DFT results

Crystal & Space group & Case & Functional & Remark & Result & experimental value \\
\hline
LiPdH2 & R-3m & - & r2SCAN & - & mass density 5.68 g/cm³; E$_{hull}$ (compound itself excluded from the hull) 116 meV per atom; cohesion energy 2.86 eV/atom; D(E$_F$) 0.14 per eV per atom & - \\
CaSn(BO$_2$)(BO$_3$) & No. 1 & no spin & r2SCAN & - & mass density 3.33 g/cm³; cohesion energy 5.94 eV/atom & - \\
cubic BAs & F-43m & +2.4% biaxial strain in the (111) plane, other dimensions held & GFN1-xTB (tight binding) & - & calculated minimum direct energy gap 3.145 eV & unstrained BAs (F-43m): smallest direct gap = 4.12 eV (298 K, ellipsometry) \\
Mg$_2$FeH$_6$ & No. 225 & - & SevenNet-0 (machine-learned potential) & - & ΔE$_f$ -0.34 eV/atom & formation enthalpy = -232.2 kJ/mol, or -0.2674 eV/atom \\
ThZr2B6 & P6/mmm & - & the learned potential PET-MAD, at its own relaxed structure and not DFT's & - & volume V after geometry optimisation with a machine-learned force field 11.21 A^3/atom; formation energy from a machine learning potential at its own optimized geometries -0.899 eV/atom; formation energy with respect to competing phases, with relaxations and energies from the same ML interatomic potential -3 meV per atom & - \\
SnN$_3$ & No. 166 & - & PET-OMAD-S (machine-learned potential) & - & C44 38.66 GPa; Poisson's ratio (Hill) 0.325; longitudinal acoustic velocity (polycrystalline average) 4.928 km s⁻¹; polycrystalline shear wave velocity 2.511 km s⁻¹; θ$_D$^el 379.9 K & - \\
MnAlSi & No. 43 & - & r2SCAN & - & mass density 4.93 g/cm³; cohesion energy 4.09 eV/atom & - \\
AuAgIn & No. 216 & - & PET-MAD-S 1.6 (machine-learned potential) & without LO-TO splitting & ω$_{max}$(Γ) 131 cm^-1 & - \\
cubic Nb$_3$Sn & - & - & revPBE & - & electronic density of states near the Fermi level (within about 0.2 eV) 1.472 states/eV per atom & - \\
AgNiSn2 & P-3m1 & - & PBEsol & - & calculated electronic band gap 0.00 eV & - \\
Mn$_4$Ni$_3$Pt & No. 123 & - & r2SCAN & - & mass density 9.39 g/cm³; E$_{hull}$ (compound itself excluded from the hull) 33 meV per atom; cohesion energy 4.44 eV/atom; D(E$_F$) 0.32 per eV per atom & - \\
D022 VAl$_3$ & - & - & LDA & - & ΔE$_f$ -0.29 eV/atom & formation enthalpy = -111 kJ/mol (at 298 K, by calorimetry) \\
CsCa(OH)3 & R3 & - & r2SCAN+rVV10 & - & ΔE$_f$ -1.82 eV/atom & - \\
EuGdLuO$_4$ & No. 26 & - & r2SCAN & - & largest atomic magnetic moment 6.86 μ_B; saturation magnetization 0.00 T; lowest energy among non-FM spin configurations, referenced to FM -1 meV per magnetic atom & - \\
AsCl$_5$ & No. 160 & - & r2SCAN+D4 & - & calculated electronic band gap 1.64 eV & - \\
KBeF$_3$ & No. 4 & - & r2SCAN+rVV10 & - & average volume per atom 13.0 A^3/atom & - \\
MoB2O6 & I41 & - & PBE & - & mass density 1.41 g/cm³; E$_{hull}$ (compound itself excluded from the hull) 58 meV per atom; cohesion energy 6.29 eV/atom & - \\
Al$_6$PN$_5$ & No. 157 & - & PBE & doubtful & harmonic mean of the directional hole effective masses 0.784 m₀ & - \\
KVO$_2$ & No. 122 & - & r2SCAN & - & mass density 3.27 g/cm³; E$_{hull}$ (compound itself excluded from the hull) 98 meV per atom; cohesion energy 5.04 eV/atom; D(E$_F$) 0.02 per eV per atom & - \\
hcp Y & - & at 1.5 GPa & r2SCAN & - & bulk resistivity at room temperature 61.3 μΩ·cm & Y (P63/mmc) at ambient pressure: resistivity = 59.6 μΩ cm (polycrystal, 295 K, handbook value) \\
Ta$_2$RhIrSn$_2$ & No. 122 & - & r2SCAN & - & mass density 12.61 g/cm³; E$_{hull}$ (compound itself excluded from the hull) -1 meV per atom; cohesion energy 6.36 eV/atom & - \\
CsSnF$_3$ & No. 160 & - & r2SCAN+rVV10 & - & average volume per atom 21.9 A^3/atom & CsSnF3 (P21/c): volume = 22.72 Å³/atom (296 K, diffraction) \\
Ca4HgO5 & R-3m & temperature: 300 & Boltzmann equation in PET-MAD, on a structure that the potential relaxed and DFT didn't & - & coherence (tunnelling) conductivity normalised to total κ$_L$ at 300 K (BTE, MLIP force constants) 5 %; four-phonon scattering fraction for heat-carrying phonons at 300 K (BTE, MLIP) 7 %; cutoff MFP giving half of the total lattice thermal conductivity at 300 K by the BTE with a machine-learned force field 17.6 nm & - \\
Ni$_3$Sn$_2$O$_2$ & No. 166 & - & PBEsol & - & mass density 7.413 g/cm³; average distance from each atom to its closest neighbor 2.094 angstrom; lattice constant a 5.332 angstrom; length of lattice vector c 12.16 angstrom; average of the 3 shortest interatomic distances from the O site 1.890 angstrom & - \\
NaLuSe2 & R-3m & - & HSE06 & - & calculated direct gap E$_g$^dir 3.92 eV & - \\
CsPtTl & Pnma & - & r2SCAN & - & average volume per atom 30.1 A^3/atom & - \\
antifluorite Na2Se & Fm-3m & +1% biaxial strain in the (001) plane & HSE06@PBE & - & calculated minimum direct energy gap 2.869 eV & - \\
B2 VRu & - & - & optB88-vdW & - & average volume per atom 13.5 A^3/atom & volume = 13.50 Å³/atom (diffraction) \\
ZrIBr & No. 11 & - & HSEsol & - & net magnetization 0.00 μB/atom & - \\
MgTi$_3$B$_8$ & No. 191 & - & LDA & doubtful: it includes the strain energy of another functional's geometry & ΔE$_f$ -0.84 eV/atom & - \\
Ca(OH)$_2$·2H$_2$O & No. 8 & - & r2SCAN+rVV10 & - & mass density 2.08 g/cm³; E$_{hull}$ (compound itself excluded from the hull) 39 meV per atom; cohesion energy 3.99 eV/atom & - \\
SrMnBr$_4$ & No. 10 & - & r2SCAN+U+rVV10 & - & largest atomic magnetic moment 4.59 μ_B; saturation magnetization 0.00 T; lowest energy among non-FM spin configurations, referenced to FM -1 meV per magnetic atom & - \\